DFT results

When interstitial silicon diffusion in O3Y2 (bixbyite, 4+ charge state) is calculated with CCSD(T) embedded in RPA+ (remark: this method missed its lab check), the migration energy for three-dimensional diffusion is 3.09 eV.

When BaLa2O2 (space group I4/mmm, no. 139) is calculated with LDA, the density of states within about 0.2 eV of the Fermi energy is 1.157 states/eV per atom.

We ran r2SCAN on TiRuNiPt (space group Pmmm) and found that its density of states within about 0.4 eV of the Fermi energy is 0.859 states/eV per atom.

We ran a model fitted to full electron-phonon transport (PBEsol, on bands fitted to HSE06's, with spin-orbit coupling) on alpha-OPb (space group P4/nmm, no. 129) and found that its highest direction-averaged hole power factor (PF), modeled by a fit to full matrix elements is 5.7 μW/(cm K²) and its optimized power factor S²σ for electron doping (directional mean, model calibrated on full matrix elements) is 6.5 μW/(cm K²).

When the S_{Ge}–S_{Ge} center in diamond-cubic Ge (space group Fd-3m, no. 227) is calculated with HSE06 (remark: shallow levels aren't counted), the energetically favoured charge state throughout the gap is 2 e.

When positive charge carriers (holes) in Ba2Bi2O5 (space group P21/c, no. 14) is calculated with r2SCAN + spin-orbit coupling, the Seebeck coefficient α for a doping density of 1e+18/cm³ at 300 K is 580 uV/K, the Seebeck coefficient α for a doping density of 1e+19/cm³ at 300 K is 384 uV/K, the Seebeck coefficient α for a doping density of 1e+20/cm³ at 300 K is 205 uV/K and the Seebeck coefficient α for a doping density of 1e+21/cm³ at 300 K is 88 uV/K.

We ran PBEsol+SOC on B20 PtAl (space group P213) (+1.6% biaxial strain in the (111) plane, other dimensions held) and found that its density of states within about 0.2 eV of the Fermi energy is 0.219 states/eV per atom.

As measured, CrNb3S6 (P6322) has a saturation moment per atom of 0.32 μB (hexagonal Nb3CoS6 type, single crystal, 2 K, SQUID magnetometry). We ran r2SCAN on CrNb3S6 (space group P6322, no. 182) and found that its largest atom-resolved magnetic moment is 2.84 Bohr magnetons, its net magnetization is 0.20 T, its absolute value of the spin polarization at EF is 88 % and its energy of the lowest non-ferromagnetic order relative to the ferromagnetic state is 17 meV per magnetic atom.

When BrF3K4 (space group Pmmm, no. 47) is calculated with PBEsol, the average electron effective mass is 0.49 mₑ.

When Si on As's site in KAsF6 (space group R-3m) (in the growth that favours it most) is calculated with r2SCAN with HSE06 band edges (remark: further charges may be stable), the formation energy (charge 0, Fermi level at VBM) is 0.08 eV and the formation energy (charge -1, Fermi level at VBM) is 4.04 eV.

We ran r2SCAN on amorphous W74Ni26 (remark: a learned potential made the glass; this method failed its lab check) and found that its thermal conductivity k at 300 K is 5.83 W/(m K), its electronic contribution to the thermal conductivity at 300 K is 5.25 W/(m K) and its phonon thermal conductivity at 300 K is 0.59 W/(m K).

When Co5FeMn6 (space group Immm, no. 71) is calculated with r2SCAN, the Fe magnetic moment is -2.64 Bohr magnetons.

When FeGaMgO4 (space group Imma, no. 74) is calculated with r2SCAN+U, the bulk modulus K is 179 GPa.

We ran r2SCAN on BaCaN4Ti2 (space group P4mm, no. 99) (remark: signs depend on the cell's orientation) and found that its electronic term of the EO tensor element r51 is -0.94 pm/V, its electronic term of the EO tensor element r13 is -0.82 pm/V and its electronic term of the EO tensor element r33 is -1.85 pm/V.

We ran r2SCAN with HSE06 band edges on the point defect O_{i} in Ba2Ga6O11 (space group Pnnm, no. 58) (remark: further charges may be stable) and found that its zero-phonon transition energy for hole capture by the q = -2 defect is 2.40 eV.

We ran HISS on Mo6VW5(001) surface (space group Immm, no. 71) (thickness t = 13.3 Å) and found that its computed VBM–CBM gap is 0.0 eV.

When C16H13FO3S (space group P-1, no. 2) is calculated with r2SCAN+rVV10, the number of 2p electrons per carbon atom in filled states is 2.8, the barycentre of the filled part of the C 2p band referenced to the valence band edge Ev is -4.66 eV, the number of 1s electrons per hydrogen atom in filled states is 0.7, the barycentre of the filled part of the H 1s band referenced to the valence band edge Ev is -5.27 eV, the number of 2p electrons per oxygen atom in filled states is 4.6 and the barycentre of the filled part of the O 2p band referenced to the valence band edge Ev is -3.92 eV.

When GaHfMoO6 (space group P42nm, no. 102) is calculated with r2SCAN+U, the distance to the convex hull is 49 meV per atom, the crystallographic density Dx is 7.23 g cm⁻³ and the formation energy E_f calculated with spin–orbit coupling (SOC) is -2.620 eV atom⁻¹.

We ran r2SCAN+rVV10 on Cl6CsLiSb (space group P312, no. 149) and found that its net magnetization is 0.0 μB/atom.

When AmNa8O18Si6 (space group R-3m, no. 166) is calculated with r2SCAN shifted to the HSE06 gap, the refractive index in the long-wavelength limit is 1.59, the electronic contribution to the dielectric constant is 2.52, the index of refraction at 589 nm is 1.61, the Δn (long-wavelength limit) is 0.008, the optical birefringence at 589 nm is 0.005 and the νd is 43.

We ran r2SCAN on SrNiCuIn (space group R3m) and found that its N(EF) is 0.50 per eV per atom.

We ran r2SCAN on Ti2Rh5P (space group Pbam) and found that its bare plasma frequency ωpl is 0.91 eV, its Fermi-surface rms average of vF is 2.27 ×10⁵ m/s, its resistivity–mean free path product (ρλ) is 159 ×10⁻¹⁶ Ω m², its lowest free-carrier plasma energy is 0.70 eV, its maximum plasma frequency is 1.10 eV and its ρλ product along the best axis is 124 ×10⁻¹⁶ Ω m².

We ran r2SCAN on Ag2CaF9Rb3 (space group P-3m1, no. 164) and found that its E_f is -2.6 eV atom⁻¹.

We ran PBEsol on Cl4CuRb2 (space group Cmce, no. 64) and found that its E_f is -1.4 eV atom⁻¹.